{"compound": "Fe3CoN", "space_group": "P4/mmm, tetragonal", "method": "r2SCAN", "energy of formation [eV per atom]": -0.04}
{"compound": "MoPt2Se3Te3", "space_group": "P3m1, trigonal", "method": "r2SCAN", "remark": "doubtful: it includes the strain energy of another functional's geometry", "energy of formation [eV per atom]": -0.30}
{"compound": "FeAl", "space_group": "R-3m", "method": "AM05", "remark": "not the ground state; doubtful: it includes the strain energy of another functional's geometry", "energy of formation [eV per atom]": -0.14, "measured": "FeAl (Pm-3m): formation enthalpy -50 kJ/mol (thermochemical measurement)"}
{"compound": "LiLaPu2N4", "space_group": "Cmcm, orthorhombic", "method": "r2SCAN", "energy of formation [eV per atom]": -1.41}
{"compound": "TiFe3C", "space_group": "Pm-3m", "method": "PBEsol", "energy of formation [eV per atom]": -0.32}
{"compound": "Ca3Fe2O5F2", "space_group": "I4/mmm, tetragonal", "method": "r2SCAN", "energy of formation [eV per atom]": -2.76}
{"compound": "ZrW2Mo2C5", "space_group": "P3m1, trigonal", "method": "HSE06", "remark": "doubtful: it includes the strain energy of another functional's geometry", "energy of formation [eV per atom]": -0.14}
{"compound": "Cs3PrTm2Se6", "space_group": "C2/m, monoclinic", "method": "r2SCAN+rVV10", "energy of formation [eV per atom]": -2.02}
{"compound": "Ag2GeS3", "space_group": "Cc", "method": "LDA", "remark": "doubtful: it includes the strain energy of another functional's geometry", "energy of formation [eV per atom]": -0.25, "measured": "Ag2GeS3 (Cmc21): formation enthalpy -198 kJ/mol (298 K, EMF)"}
{"compound": "Mn6CoRu", "space_group": "Cmmm", "method": "r2SCAN", "energy of formation [eV per atom]": -0.14}
{"compound": "ZnInF5", "space_group": "C2/c, monoclinic", "method": "r2SCAN", "energy of formation [eV per atom]": -2.68}
{"compound": "Pb6ZnSe7", "space_group": "I4/mmm, tetragonal", "method": "HSE06", "energy of formation [eV per atom]": -0.57}
{"compound": "MgLu2IrO6", "space_group": "R-3, rhombohedral", "method": "HSE06", "energy of formation [eV per atom]": -2.53}
{"compound": "ordered BeTe0.75S0.25", "space_group": "Pm, monoclinic", "method": "r2SCAN+D3(BJ)", "energy of formation [eV per atom]": -0.49}
{"compound": "Sr2IrZnH", "space_group": "R3m", "method": "rev-vdW-DF2", "energy of formation [eV per atom]": -0.35}
{"compound": "Y6VBi2", "space_group": "P-62m, hexagonal", "method": "r2SCAN+rVV10", "energy of formation [eV per atom]": -0.51}